Calculated properties

- orthorhombic SiS2 (Ibam), ε_biax = -1.2% in the (100) plane: PBE+D3(BJ) B0 18 GPa
- InAlSc4N6 (C2/m): DFT-PBEsol B0 211 GPa
- ZrHf2C2N (P-3m1): DFT-PBEsol B0 253 GPa
- NaBF4 (I-4): DFT-PBE B0 2 GPa
- delafossite CuYO2 (R-3m): DFT-PBEsol B0 128 GPa
- TiSiC2 (P-4m2): DFT-PBEsol B0 190 GPa
- ZnCd2Se3 (I-4m2): PET-OMAD-S (machine-learned potential) B0 55 GPa
- NbTiN2 (P-6m2): DFT-PBEsol B0 304 GPa
- wurtzite ZnS: DFT-PBEsol B0 79 GPa [measured: bulk modulus = 76.4 GPa (single crystal)]
- spinel MoNa2O4: DFT (r2SCAN) B0 60 GPa
- GeSi2 (Imma): DFT-PBEsol B0 85 GPa
- TlScLi (P-6m2): DFT (r2SCAN) B0 55 GPa
- Cu2Li5C12 (P-3m1): DFT-PBE B0 95 GPa
- VZrC2 (P-6m2): DFT (r2SCAN) B0 201 GPa
- InPd2Ti2 (P4/mbm): DFT (r2SCAN) B0 145 GPa
- Ti2HO (P-3m1): DFT (r2SCAN) B0 204 GPa
- MnUF6 (R-3): r2SCAN+rVV10 B0 25 GPa
- L12 PbPd3: rev-vdW-DF2 B0 131 GPa
- Au: DFT-PBEsol B0 175 GPa [measured: bulk modulus = 171 GPa]
- WZrN (P4/nmm): PET-MAD-S 1.6 (machine-learned potential) B0 178 GPa
- WCr3 (Fm-3m): DFT-PBEsol B0 288 GPa
- double perovskite Ba2CdWO6 (Fm-3m): DFT (r2SCAN) B0 134 GPa
- KBrF4 (I4/mcm): PET-OMAD-S (machine-learned potential) B0 20 GPa
- AlCu (P63/mmc): DFT-PBEsol B0 121 GPa